Simulation summary

the Ba4SrF10(1 2 1) surface (I4/m, tetragonal) (terminated by F over 4 F, from the bulk band edges) was studied in HSE, where its surface electron affinity (EA) equals 0.2 eV. Within r²SCAN, PdAuTeO6 (C2/c) (at 300 K) is found to have an intragranular κ_lat along the a axis (grain size 100 nm) of 8.1 W/(m K), an intragrain lattice thermal conductivity along b for a grain size of 100 nm of 8.0 W/(m K) and an intragrain lattice thermal conductivity along c for a grain size of 100 nm of 3.5 W/(m K). Within r2SCAN+U, CsCr(CO3)2 (R-3, rhombohedral) is found to have a hole effective mass mh* in the (001) plane of 4.5 m0 and a hole effective mass along c of 31 m0. Within HSE, Ca2Co4B4ON (Cmmm, orthorhombic) (+2.4% strain applied along the [100] axis) is found to have a DOS near EF (about ±0.4 eV) of 0.243 states/eV per atom, an energy relative to the unstrained structure of 4.989 meV atom⁻¹ and a uniaxial normal stress (compression negative) of 6.415 GPa. Nb9Te8 (P1, triclinic) was studied in r²SCAN, where its stiffness matrix element C45 equals -3.2 GPa and its stiffness matrix element C46 equals -11.4 GPa. SrOs2O6 (P-31m, trigonal) was studied in r²SCAN, where its average volume per atom equals 14 Å3/atom. Within HSE, LaPaPt2Ge2 (P-3m1, trigonal) is found to have a calculated energy gap of 0.0 eV. Zr2V3Ru (R-3m) was studied in r²SCAN, where its absorption cross section per unit volume of a small sphere in water from 400 to 700 nm equals 11 μm²/μm³ and its absorption cross section per unit volume of a small sphere in water from 700 to 1350 nm equals 2.8 μm²/μm³. Within r2SCAN+SOC, Nb4Ta3TiSi4 (C2/m, monoclinic) (remark: doubtful: the cell and its end members may not have kept one structure) is found to have a ΔE_mix vs. I4/mmm NbTiSi and I4/mmm NbTaSi of -3.299 meV atom⁻¹. Within r²SCAN, MgHfIn2 (P4/mmm, tetragonal) is found to have an electronic DOS at the Fermi energy of 0.44 per eV per atom. Zr2Ga3 (Fdd2) was studied in r²SCAN, where its percent change in lattice parameter a per 1% change in volume equals 0.33, its per cent change in b-axis length for a unit-cell volume change of 1 per cent equals 0.31 and its per cent change in c-axis length for a unit-cell volume change of 1 per cent equals 0.35. CoSnF6 (R-3, rhombohedral) was studied in PET-OMat-S (machine-learned potential), where its average volume per atom equals 14 Å3/atom. Experimentally, it has a volume of 13.65 Å³/atom (diffraction).